DFT results

## HgZn2Cd2STe4 in P1, P1 order with 56% unlike pairs
PET-OMat-S (machine-learned potential) results
heat of formation: -0.43 eV per atom

## ScMgCo₄(110) in F4̄3m, No. 216, top layer ScMgCo₂, then 2 Co
DFT-r2SCAN results
E_vac − EF: 3.79 eV

## Ca₂Ir₄Ge₃As in P4̄m2, No. 115
DFT-r2SCAN results
imaginary part of the dielectric constant due to interband transitions at 0.5 eV: 70
imaginary part of the dielectric constant due to interband transitions at 0.75 eV: 34
imaginary part of the dielectric constant due to interband transitions at 1 eV: 28
imaginary part of the dielectric constant due to interband transitions at 1.25 eV: 29
imaginary part of the dielectric constant due to interband transitions at 1.5 eV: 30
imaginary part of the dielectric constant due to interband transitions at 2 eV: 17

## MgHg₃S₄ in P4̄m2, No. 115
r²SCAN50 results
calculated VBM–CBM gap: 3.39 eV

## Sr3Zn2 in P4/mbm
DFT-r2SCAN results
imaginary part of the dielectric constant due to interband transitions at 0.5 eV: 62
imaginary part of the dielectric constant due to interband transitions at 0.75 eV: 48
imaginary part of the dielectric constant due to interband transitions at 1 eV: 36
imaginary part of the dielectric constant due to interband transitions at 1.25 eV: 28
imaginary part of the dielectric constant due to interband transitions at 1.5 eV: 15
imaginary part of the dielectric constant due to interband transitions at 2 eV: 7.2

## ScTa₆Sn₆ in P6/mmm, No. 191
DFT-r2SCAN results
volume per atom: 20.9 Å³/atom

## chromium dinitride in P6̄m2, No. 187
r²SCAN + SOC results
remark: The undoped crystal's own electrons and holes change the coefficient by 10 μV/K or more up to 10¹⁸ per cm³ at 600 K and up to 10¹⁹ at 900 K, and the second set's often at heavier doping and lower temperature too. Those values hang on the gap, and on giving electrons and holes the same relaxation time. r2SCAN usually makes a gap too narrow. HSE06 gives these bands a gap of 0.47 eV
Seebeck coefficient along a at zero doping and T = 300 K: 112 μV/K
Seebeck coefficient along a at zero doping and T = 600 K: 63 μV/K
Seebeck coefficient along a at zero doping and T = 900 K: 64 μV/K
undoped c-axis Seebeck coefficient at 300 K: 581 μV/K
undoped c-axis Seebeck coefficient at 600 K: 358 μV/K
undoped c-axis Seebeck coefficient at 900 K: 258 μV/K

## HgCd₃Cl₈ in R3̄m, No. 166
r²SCAN+rVV10 results
mn* parallel to the (001) plane: 0.48 m0
electron effective mass along the c axis: 0.55 m0

## dititanium nitride in P3̄1m, No. 162
DFT-r2SCAN results
volume per atom: 12.2 Å³/atom
experiment: Ti2N (I41/amd): volume = 12.58 Å³/atom (diffraction)

## NiTi₄(PO₄)₆ in R3̄, No. 148
r²SCAN+U results
shear modulus of elasticity: 60.1 GPa
modulus of elasticity in tension: 154 GPa
ν: 0.28
volumetric mass density: 3.13 g/cc
incompressibility K: 114 GPa
universal elastic anisotropy index: 0.32

## Y₆Pt₂Te₃Se in C2/m, No. 12
r²SCAN+rVV10 results
number of electrons in occupied 5p states per Te atom: 4.6
barycentre of the filled part of the Te 5p band referenced to the Fermi energy: -3.70 eV
number of electrons in occupied 4p states per Se atom: 4.7
barycentre of the filled part of the Se 4p band referenced to the Fermi energy: -4.51 eV

## PtPd₂Au in P4/mmm, No. 123
DFT-r2SCAN results
lattice parameter a: 2.810 Å
cell length c: 7.903 Å
volumetric mass density: 16.09 g/cc
average distance from each atom to its closest neighbor: 2.776 Å
d_min(Pd–first shell): 2.764 Å
maximum first-shell bond length around palladium: 2.841 Å

## Zn₃MnF₈ in Cm, No. 8
r²SCAN+U results
calculated Eg^dir: 3.34 eV

## AgAl6 in R-3m
DFT-r2SCAN results
number of electrons in occupied 4d states per Ag atom: 9.8
barycentre of the filled part of the Ag 4d band referenced to the Fermi energy: -5.81 eV
number of electrons in occupied 3p states per Al atom: 2.1
barycentre of the filled part of the Al 3p band referenced to the Fermi energy: -4.44 eV

## GdCoPbSi2 in Ama2
DFT-PBEsol results
net magnetic moment μ: 1.38 Bohr magnetons per atom

## Nb₃MoO₈ in Cm, No. 8
r²SCAN+U results
remark: has imaginary modes
minimum phonon frequency (negative if imaginary): -210 1/cm
maximum phonon wavenumber: 876 1/cm
highest LO phonon frequency at Γ: 876 1/cm